ScNi2Al in P63/mmc by DFT (r2SCAN) → magnetic moment 0.00 Bohr magnetons per atom
rock salt PbPo by r2SCAN+rVV10 → volume per atom 36.2 A^3/atom [measured: volume = 35.77 Å³/atom (diffraction)]
C24H40CoN2Si2 in P-1 by hybrid DFT (HSE06) → largest unsigned sphere-projected magnetic moment among cobalt sites 0.89 μB
Hf3ZrRh2 in P4mm by DFT (r2SCAN) → reflectivity for light of wavelength 450 nm 51 %, reflectivity for light of wavelength 550 nm 59 %, reflectivity for light of wavelength 633 nm 54 %, reflectivity for light of wavelength 650 nm 53 %
Hf3Si2 in P4/mbm, (001) biaxial strain, ε = -1% by DFT-PBEsol → lowest optical phonon frequency at Γ (imaginary shown as negative) 97.48 cm^-1
Sc3SbTe2 in R-3m by r2SCAN+rVV10, Reuss's bound at 300 K → bulk modulus in the Reuss approximation at T = 300 K from the r2SCAN meta-GGA 67.2 GPa
Hf2ON2 in P1, Hf_i center, growth conditions most conducive to defect formation by r2SCAN with HSE06 band edges (remark: further charges may be stable) → E_form at the VBM (q = -2) 13.08 eV, E_form at the VBM (q = -3) 16.18 eV, E_form at the VBM (q = -4) 19.30 eV
MgPdF6 in R-3 by DFT (r2SCAN) → max. polar LO freq. 676 cm^-1
Hg2Cd2ZnSe5 in I-4m2 by HSE06+SOC → undoped a-axis Seebeck coefficient at 600 K -442 μV K⁻¹, undoped a-axis Seebeck coefficient at 900 K -289 μV K⁻¹, Sc (undoped, 600 K) -560 μV K⁻¹, Sc (undoped, 900 K) -397 μV K⁻¹
(NH4)2TiP4O13 in P-1 by r2SCAN+rVV10 → E_hull 0.0 meV atom⁻¹, E_coh 4.85 eV per atom, theoretical density 2.40 g/cm³
scheelite-type SrMoO4 in I41/a, V substituting for Sr, 1 in 8 by DFT-PBEsol → total spin magnetic moment of the cell 3 μB
MgGa6Al5Nb3O24 in Cm by DFT (r2SCAN) → heat of formation -2.69 eV per atom
Ba5(PO4)3Br in P63/m by DFT (r2SCAN) → pressure derivative of the band gap 64.0 meV/GPa, calculated change in band gap per unit volumetric strain -4.09 eV, calculated derivative of the smallest direct gap with respect to ln V -4.28 eV, bulk modulus (K) 64.0 GPa
Ag2CuAsO4 in P1, Cu_Ag center, at (0, 0, 0), Wyckoff 1a by hybrid DFT (HSE06) → ε(1+/0) − Ev 0.63 eV, Ec − ε(1+/0) 0.46 eV
triclinic CaGe2O5, (001) biaxial strain, ε = -2.25% by hybrid DFT (HSE06) → lattice parameter a 5.333 Å, cell parameter along the b axis 5.396 Å, unit-cell edge length c 6.929 Å, theoretical density 4.971 g/cm³, average nearest-neighbor distance ⟨dNN⟩ 1.825 Å, min. O–1NN distance 1.734 Å [measured: CaGe2O5 (P-1): c = 6.862 Å (powder X-ray diffraction, on the paper's own axes); unstrained CaGe2O5 (phase not stated): density = 4.86 g/cm³]
La2GeO2S3 in Pnma by r2SCAN shifted to the HSE06 gap → RI (long-wavelength limit) 2.32, optical permittivity ε_opt 5.40, optical constant n at 589 nm 2.41, optical anisotropy Δn in the long-wavelength limit 0.116, optical anisotropy Δn (589 nm) 0.141, constringence 20